DFT results

compound	space group	system	method	remark	result	experiment
WTh$_3$N$_6$	#36	-	r²SCAN	-	BTE-calculated LTC along the a axis at 300 K using r2SCAN 5.17 W/mK; BTE-calculated b-direction phonon thermal conductivity κ$_{ph}$ at 300 K in r2SCAN 3.85 W/mK; κ$_{ph}$ ∥ c (300 K, BTE, r2SCAN) 6.57 W/mK; Λ$_{50}$ at 300 K (phonon BTE, r2SCAN) 79.0 nm; directionally averaged lattice thermal conductivity κ$_l$ at 300 K for a monoisotopic composition (Peierls–Boltzmann equation, r2SCAN) 5.20 W/mK; 4ph scattering rate Γ$_{4ph}$ normalised by the total rate for heat-carrying modes at 300 K (BTE with r2SCAN force constants) 4.6 %	-
Mg3Si9B36C	R3m	holes	HSE06+SOC	-	thermopower S with 1e+18 carriers/cm³ at 900 K 727 μV K⁻¹; thermopower S with 1e+19 carriers/cm³ at 900 K 529 μV K⁻¹; thermopower S with 1e+20 carriers/cm³ at 900 K 333 μV K⁻¹; thermopower S with 1e+21 carriers/cm³ at 900 K 152 μV K⁻¹	-
CdAs$_2$	#98	-1.5% biaxial strain in the (110) plane	r²SCAN	-	lowest ω$_{opt}$(Γ) (< 0 if imaginary) 50.04 cm⁻¹	-
CoSnSb	Pmn21	-	r²SCAN	-	plasma energy 3.28 eV; Fermi-surface rms average of v$_F$ 4.39 ×10⁵ m/s; product of electrical resistivity ρ and carrier mean free path λ 21.3 ×10⁻¹⁶ Ω m²; lowest plasma frequency ω$_p$ 2.88 eV; largest principal value of ω$_p$ 3.97 eV; resistivity scaling figure of merit ρλ for the best axis 15.5 ×10⁻¹⁶ Ω m²	-
Ti$_2$S$_2$SeTe	#156	-	r2SCAN+rVV10	-	computed energy band gap 0.00 eV	-
Ba2ScBiO6	R-3	-	HSE06+BSE	-	E$_b$ (lowest direct exciton) 0.564 eV; index of refraction at 589 nm (excitons included) 2.233	-
Al$_3$Pd$_2$Nb	#123	-	r²SCAN	-	enthalpy of formation -0.72 eV atom⁻¹	-
InRh$_4$Ti$_3$	#166	-	r²SCAN	-	average volume per atom 15.4 Å³ per atom	-
D019 Ga$_3$Pu	-	-	r²SCAN	-	density of states at the Fermi energy including spin-orbit interaction 0.98 per eV per atom	-
ZnS	#186	at 10 GPa	GGA-PBEsol	-	average volume per atom 17.4 Å³ per atom	ZnS (16-layer polytype, P63mc) at ambient pressure: volume = 19.78 Å³/atom (diffraction)
TbCsS$_2$	#194	-	rMS-RPBEl	-	computed energy band gap 0.88 eV	-
NH$_4$GdP$_4$O$_{12}$	#15	-	r²SCAN	-	average QTAIM atomic volume of N 15.4 Å3; average QTAIM atomic volume of H 2.6 Å3; average QTAIM atomic volume of Gd 14.0 Å3; average QTAIM atomic volume of P 2.8 Å3; average QTAIM atomic volume of O 15.8 Å3	-
Ni$_4$Cu$_3$AgO$_{12}$	#204	-	r2SCAN+U	-	highest-frequency O NQR line 2.16 MHz	-
Hf$_3$CN$_2$	#164	-	r²SCAN	-	V$_{zz}$(C) 0.39 ×10²¹ V/m²; EFG asymmetry (C) 0.00; V$_{zz}$(N) -0.31 ×10²¹ V/m²; EFG asymmetry (N) 0.00; absolute value of the nuclear quadrupole coupling constant of nitrogen 0.154 MHz; highest-frequency N NQR line 0.115 MHz	-
Ba3Sm4O9	R-3c	-	r2SCANh	-	D$_{calc}$ 6.64 g/cc; decomposition energy (negative if stable) 14 meV per atom	-
ordered GaP$_{0.8}$Sb$_{0.2}$	#82	-	GGA-PBEsol	without LO-TO splitting	highest phonon wavenumber at q = 0 (without LO–TO splitting) 375 cm⁻¹	-
Zn$_3$Be$_2$Se$_3$Te$_2$	#8	-	GGA-PBEsol	doubtful	directionally averaged hole effective mass (harmonic mean) 0.447 m₀	-
MnP-type NiSi	-	-	GGA-PBEsol	-	electrical resistivity of a square nanowire 8 nm wide at 300 K 16.7 uOhm cm	-
Ga$_3$Cu$_2$Sr	#63	-	r²SCAN	-	enthalpy of formation -0.37 eV atom⁻¹	-
CuS$_2$O$_7$	#2	-	r2SCAN+U	-	MFA critical temperature T$_c$ 18 K; θ$_{CW}$ -11 K; magnon energy bandwidth 11 meV; speed of the fastest magnons 6.9 km/s; lowest magnon velocity 0.69 km/s	-
RhNi$_5$Zr$_2$	#55	-	r²SCAN	-	average Zr Bader charge 1.61 e; average Ni Bader charge -0.47 e; average Rh Bader charge -0.87 e	-
Li3Pd4Ge	I4/mmm	-	r²SCAN	-	plasma energy 5.34 eV; Fermi-surface rms average of v$_F$ 7.12 ×10⁵ m/s; product of electrical resistivity ρ and carrier mean free path λ 14.3 ×10⁻¹⁶ Ω m²; lowest plasma frequency ω$_p$ 5.26 eV; largest principal value of ω$_p$ 5.50 eV; resistivity scaling figure of merit ρλ for the best axis 13.4 ×10⁻¹⁶ Ω m²	-
AlCuF$_6$	#148	-	r²SCAN	-	μ_0M_s 0.27 T	-
Zr$_3$SiO	#63	-	r²SCAN	-	interband ε$_2$ at 0.5 eV 51; interband ε$_2$ at 0.75 eV 46; interband ε$_2$ at 1 eV 35; interband ε$_2$ at 1.25 eV 28; interband ε$_2$ at 1.5 eV 22; interband ε$_2$ at 2 eV 20	-
CaLi$_2$GeO$_4$	#121	substitutional nickel on the lithium site	r2SCAN with HSE06 band edges	-	charge-state transition level (+/2+) referenced to the VBM 0.88 eV; charge-state transition level (+/2+) under the CBM 5.30 eV; charge-state transition level (0/+) referenced to the VBM 3.56 eV; donor ionization energy (0/+) 2.61 eV; charge-state transition level (3-/2-) referenced to the VBM 6.00 eV	-
ordered GeS$_{0.4}$Se$_{0.6}$	#166	-	SevenNet-0 (machine-learned potential)	without LO-TO splitting	highest phonon wavenumber at q = 0 (without LO–TO splitting) 175 cm⁻¹	-
Y$_4$N$_3$F	#65	-	r²SCAN	-	DOS at the Fermi level 0.28 per eV per atom	-
Sr$_6$PN$_2$F$_3$	#12	-	r²SCAN	-	energy above hull (E$_{hull}$) 91 meV per atom; atomisation energy per atom 4.29 eV atom⁻¹; D$_{calc}$ 4.09 g/cc	-
anti-La2O3-type Mg$_3$Sb$_2$	-	-	optB86b-vdW	-	computed lowest direct bandgap 1.13 eV	-
TiMn$_2$Tl$_2$Te$_6$	#12	-	r2SCAN+rVV10	-	average volume per atom 30.0 Å³ per atom	-
ordered Mg$_{0.5}$Cd$_{0.5}$S	#122	-	LDA+U	-	computed energy band gap 2.09 eV	-
(011) cryolite-type GaNa$_3$F$_6$ surface	-	-	r²SCAN	-	surface formation energy 0.52 J m⁻²	-